Calculated properties

At the r2SCAN+rVV10 level, CsBaVS4 (Pnma) shows a S_vib(50 K) of 44.8 J/(mol K), a S_vib(100 K) of 106.4 J/(mol K), a S_vib(200 K) of 195.3 J/(mol K), a S_vib(298 K) of 256.2 J/(mol K), a S_vib(600 K) of 371.7 J/(mol K) and a S_vib(1000 K) of 459.2 J/(mol K).
According to r2SCAN, γ-MoNi3 has a heat capacity C_v at 50 K of 14.4 J/(mol K), a heat capacity C_v at 100 K of 52.0 J/(mol K), a heat capacity C_v at 200 K of 83.2 J/(mol K), a heat capacity C_v at 298 K of 91.6 J/(mol K), a heat capacity C_v at 600 K of 97.6 J/(mol K) and a heat capacity C_v at 1000 K of 99.2 J/(mol K).
According to r2SCAN, La2PtGa10 (I4/mmm) has an E above hull of 0.0 meV/atom, an E_coh per atom of 3.86 eV atom⁻¹, a D(E_F) of 0.21 per eV per atom, a bare Sommerfeld coefficient of 6.5 mJ/(mol K²), a crystallographic density D_x of 7.64 g/cm^3 and a heat of formation with spin-orbit effects included of -0.628 eV atom⁻¹.
According to r2SCAN, cubic BaF2 (Fm-3m) (started as C2/m) has a lowest optical-branch frequency at the BZ center (negative for an imaginary mode) of 187.1 cm-1, an α_V/3 (300 K) of 16.84 ×10⁻⁶ K⁻¹, a Grüneisen parameter at 300 K of 1.607, a C_p at 300 K of 71.31 J/(mol K) and an entropy at 298.15 K of 94.77 J/(mol K). Experiment gives BaF2 (Fm-3m) a Grüneisen parameter of 1.8 (298 K), a heat capacity of 71.1 J/(mol K) (300.7 K) and a standard entropy of 96 J/(mol K) (298 K).
At the a learned potential, harmonic, at constant volume, without any electrons' part, on a structure that the potential relaxed and DFT didn't level, OsSi (Pm-3m) shows a harmonic heat capacity at 298 K by a learned potential of 44.2 J/(mol K).
At the r2SCAN+rVV10, quasi-harmonic to first order, at constant pressure, with the electrons' part, if any level, CrCd3Al28Sb32 (P-43m) shows a r2SCAN-calculated heat capacity Cp at 300 K of 1485 J/(mol K).
At the r2SCAN level, W2Co3Rh3 (Amm2) shows an E above hull of 83 meV/atom, an E_coh per atom of 5.87 eV atom⁻¹, a D(E_F) of 0.68 per eV per atom, a bare Sommerfeld coefficient of 12.88 mJ/(mol K²), a crystallographic density D_x of 13.64 g/cm^3 and a heat of formation with spin-orbit effects included of -0.059 eV atom⁻¹.
At the PBEsol+DMFT level, MgLaMn2Al (F222) shows a linear specific heat coefficient γ of 43.795 mJ/(mol K²).